Formula	Space group	System	Theory	Result	expt.
Ag₂HfO₅Si	I4/mmm, No. 139	-	DFT (r2SCAN)	calculated VBM–CBM gap 1.22 eV	-
Al₂BaO₁₄P₄	P1̄, No. 2	substitutional C on the O site (C_O), atomic position 2i: 0.23, 0.64, 0.98	r2SCAN with HSE06 band edges	ε(2+/1+) − Ev 1.64 eV; Ec − ε(2+/1+) 5.84 eV; ε(1+/0) − Ev 3.64 eV; donor ionization energy (1+/0) 3.83 eV; acceptor ionization energy (0/1−) 3.85 eV; Ec − ε(0/1−) 3.62 eV	-
Y-Mg-Ag compound Y₃MgAg₂	P4/mmm, No. 123	-	DFT (r2SCAN)	shear elastic modulus 25.0 GPa; elastic modulus (E) 65.4 GPa; Poisson's ratio 0.31; crystallographic density Dx 5.58 g/cm^3; B 55.6 GPa; elastic anisotropy index Aᵁ 1.2	-
Y4Te2SeS4	C2/m	-	r2SCAN + spin-orbit coupling	intrinsic Seebeck coefficient along the direction of highest electrical conductivity at 900 K -993 μV K⁻¹; thermopower S at 900 K (undoped, direction of second-highest electrical conductivity) 563 μV K⁻¹; thermopower S at 900 K (undoped, direction of third-highest electrical conductivity) 286 μV K⁻¹	-
silver copper sulfide (AgCuS)	Pnma, No. 62	substitutional Co on the Cu site (Co_Cu)	r2SCAN with HSE06 band edges	ε(1+/0) − Ev 0.42 eV; donor ionization energy (1+/0) 0.80 eV	-
yttrium nickel platinum silicide (Y₂NiPt₃Si₄)	P4̄m2, No. 115	-	DFT (r2SCAN)	ε″ (interband, 0.5 eV) 48; ε″ (interband, 0.75 eV) 25; ε″ (interband, 1 eV) 25; ε″ (interband, 1.25 eV) 23; ε″ (interband, 1.5 eV) 15; ε″ (interband, 2 eV) 11	-
lanthanum iron platinum silicide (La₂FePt₃Si₄)	P4̄m2, No. 115	-	DFT (r2SCAN)	Drude plasma energy ħΩ_p 2.05 eV; root-mean-square Fermi velocity 2.72 ×10⁵ m/s; ρ0λ product 36.8 ×10⁻¹⁶ Ω m²; min. plasma freq. 1.20 eV; maximum plasma energy ħω_p 2.37 eV; ρλ along the most favorable axis 29.2 ×10⁻¹⁶ Ω m²	-
indium iodide (InI₂)	Pnna, No. 52	-	hybrid DFT (HSE06)	calculated smallest direct gap 2.21 eV; calculated SOC-corrected band gap 2.17 eV; calculated smallest same-k valence-to-conduction gap with SOC 2.17 eV	-
Sc-Zn-Ga compound Sc₆Zn₅Ga	Cmmm, No. 65	-	DFT (r2SCAN)	mean imaginary dielectric constant ε₂ due to interband transitions at wavelengths of 800 to 2500 nm 11	-
Sc-Cr-Fe compound Sc₂CrFe₃	P6₃/mmc, No. 194	neutral Sc vacancy (V_Sc), Sc-rich regime	DFT (r2SCAN)	E_f (unrelaxed) 3.37 eV; variation of the total magnetic moment -1.4 μB	-
Ag3InTiS4	P-43m	-	r2SCAN+rVV10	E_hull 172 meV per atom; cohesive energy of the solid 3.84 eV/atom; crystallographic density Dx 4.54 g/cm^3	-
yttrium copper silicide (Y₂Cu₂Si₃)	Cmcm, No. 63	-	DFT (r2SCAN)	ε″ (interband, 0.5 eV) 27; ε″ (interband, 0.75 eV) 28; ε″ (interband, 1 eV) 22; ε″ (interband, 1.25 eV) 21; ε″ (interband, 1.5 eV) 23; ε″ (interband, 2 eV) 20	-
rubidium tin oxide (Rb₈SnO₆)	P6₃cm, No. 185	-	r2SCAN+rVV10	calculated smallest same-k valence-to-conduction gap with SOC 1.63 eV	-
Y-In-Al compound Y₂InAl₂	Cmmm, No. 65	-	DFT (r2SCAN)	real part of the dielectric constant at a wavelength of 633 nm 0.92; imaginary part of the dielectric function at 633 nm 24	-
rubidium lithium ruthenium chloride (RbLiRuCl₆)	P312, No. 149	-	r2SCAN+rVV10	⟨V_Bader⟩(Rb) 28.5 Å3; ⟨V_Bader⟩(Li) 3.5 Å3; ⟨V_Bader⟩(Ru) 12.5 Å3; ⟨V_Bader⟩(Cl) 30.6 Å3	-
Bi3NbO7	C2221	electrons	HSE06 + spin-orbit coupling	300 K Seebeck coefficient when doped to 1e+18 carriers per cubic centimeter -472 μV K⁻¹; 300 K Seebeck coefficient when doped to 1e+19 carriers per cubic centimeter -282 μV K⁻¹; 300 K Seebeck coefficient when doped to 1e+20 carriers per cubic centimeter -145 μV K⁻¹; 300 K Seebeck coefficient when doped to 1e+21 carriers per cubic centimeter -70 μV K⁻¹	-
CaCu4P2	P42/mnm	(100) surface, ending in half a plane of Ca over Cu	DFT (r2SCAN)	average surface stress (fxx + fyy)/2 (positive in tension) -0.1 N/m	-
triclinic CaGe₂O₅	-	-	DFT (r2SCAN)	clamped-ion dielectric permittivity ε(∞) 3.54; ionic dielectric constant ε_ion 7.72; refractive index (RI) 1.88; birefringence Δn 0.060; R (below Eg) 0.094; electronic polarizability 9.96 Å³ per formula unit	-
Ti-Zr-Zn compound TiZr₂Zn₃	P4/mmm, No. 123	-	r2SCAN+rVV10	mean atomic volume 17.1 Å3/atom	-
aluminum molybdenum oxide (AlMoO₃)	P6̄m2, No. 187	-	r2SCAN+U	maximum magnetic moment on an individual atom 1.77 μB; magnetization 0.00 T; energy by which FM order is favored over the best competing order -99 meV per magnetic atom	-
V-Ga compound VGa₄	Im3̄m, No. 229	in the unit cell of MnGa₄	PBEsol+DMFT	calculated VBM–CBM gap 0.00 eV	-
C₁₅H₁₀CsNO₄	P2₁, No. 4	-	r2SCAN+rVV10	N 2p electron count per atom (filled states) 3.5; band center ε_2p − E_VBM of occupied N states -5.99 eV; H 1s electron count per atom (filled states) 0.7; band center ε_1s − E_VBM of occupied H states -5.66 eV	-
Gd₄S₁₂Si₃	R3c, No. 161	-	DFT (r2SCAN)	mean atomic volume 21.4 Å3/atom	Gd4S12Si3 (P21/c): volume = 22.93 Å³/atom (diffraction)
tin vanadium fluoride (Sn₂VF₆)	C2/m, No. 12	-	r2SCAN + spin-orbit coupling	magneto-crystalline anisotropy energy density K_MCA 0.042 MJ/m³; magnetic anisotropy ΔE 0.034 meV per magnetic atom	-